Simulation summary

## orthorhombic Bi1 In2 Na1 in Cmcm
r2SCAN+rVV10 results
cell volume per atom: 27.4 Å3/atom

## ilmenite-type MnSnO$_3$
r2SCAN+U results
cell volume per atom: 12.1 Å3/atom
measured: volume 12.02 Å³/atom (diffraction)

## rhombohedral Au1 Cu1 Sn1 in R$\bar{3}$m
hybrid DFT (HSE06) results
cell volume per atom: 19.3 Å3/atom

## tetragonal Ag1 Bi3 Ca1 Rh1 Ti1 in P4/nmm
DFT (r2SCAN) results
cell volume per atom: 24.7 Å3/atom

## 1T-PdSe$_2$, relaxed from C2/m
r2SCAN+D3(BJ) results
cell volume per atom: 19.7 Å3/atom
measured: PdSe2 (Pbca): volume 21.20 Å³/atom (diffraction)

## tetragonal As4 Be1 Cd1 Si2 in I$\bar{4}$
DFT (r2SCAN) results
cell volume per atom: 21.4 Å3/atom

## tetragonal Ag19 Te2 in P$\bar{4}$m2
r2SCAN+rVV10 results
cell volume per atom: 19.2 Å3/atom

## monoclinic Mo1 Nb1 W1 in C2/m, at 16 gigapascals
SevenNet-0 (machine-learned potential) results
cell volume per atom: 15.8 Å3/atom

## tetragonal As32 Pb1 Si8 Sn8 Zn15 in P$\bar{4}$
r2SCANh results
cell volume per atom: 23.7 Å3/atom

## Y2CoVN4 in P-1, no spin
DFT (r2SCAN) results
cell volume per atom: 11.6 Å3/atom

## rhombohedral I1 Li1 Ni2 O6 in R3
DFT-PBEsol results
cell volume per atom: 10.3 Å3/atom

## tetragonal Ga2 Mg1 Pd4 Y1 in P4/mmm
DFT (r2SCAN) results
cell volume per atom: 16.4 Å3/atom

## monoclinic ordered LaGaTe$_{0.5}$Se$_{1.5}$ in Pm
DFT (r2SCAN) results
cell volume per atom: 26.1 Å3/atom

## rhombohedral Hf3 Mo1 N6 in R3
DFT (r2SCAN) results
cell volume per atom: 12.3 Å3/atom

## cubic Al31 Ir32 Zn1 in Im$\bar{3}$m
DFT (r2SCAN) results
cell volume per atom: 13.4 Å3/atom

## La3YSc4Sb4 in I4mm
SevenNet-l3i5 (machine-learned potential) results
cell volume per atom: 28.2 Å3/atom

## rhombohedral Ge2 Mg1 in R$\bar{3}$m
DFT (r2SCAN) results
cell volume per atom: 20.6 Å3/atom

## hexagonal Ge1 Sc3 in P6$_3$/mmc
DFT (r2SCAN) results
cell volume per atom: 20.5 Å3/atom

## monoclinic Cu3 O8 P2 in P2$_1$/c
DFT (r2SCAN) results
cell volume per atom: 10.5 Å3/atom
measured: Cu3 O8 P2 (P-1): volume 10.82 Å³/atom (diffraction)

## Sr12Ta7ReO32 in P1
hybrid DFT (HSE06) results
cell volume per atom: 15.3 Å3/atom

## cubic La3 O6 Tl1 in Ia$\bar{3}$
DFT (r2SCAN) results
cell volume per atom: 17.6 Å3/atom

## monoclinic ordered Ge$_{0.125}$Si$_{0.875}$ in Cm, biaxially strained by +0.8% in the (010) plane
GFN1-xTB (tight binding) results
cell volume per atom: 22.5 Å3/atom

## Ag2BeGeS4 in I-4
DFT (r2SCAN) results
cell volume per atom: 19.8 Å3/atom

## hexagonal Ca1 Gd1 Ni2 P2 in P6$_3$/mmc
DFT (r2SCAN) results
cell volume per atom: 17.5 Å3/atom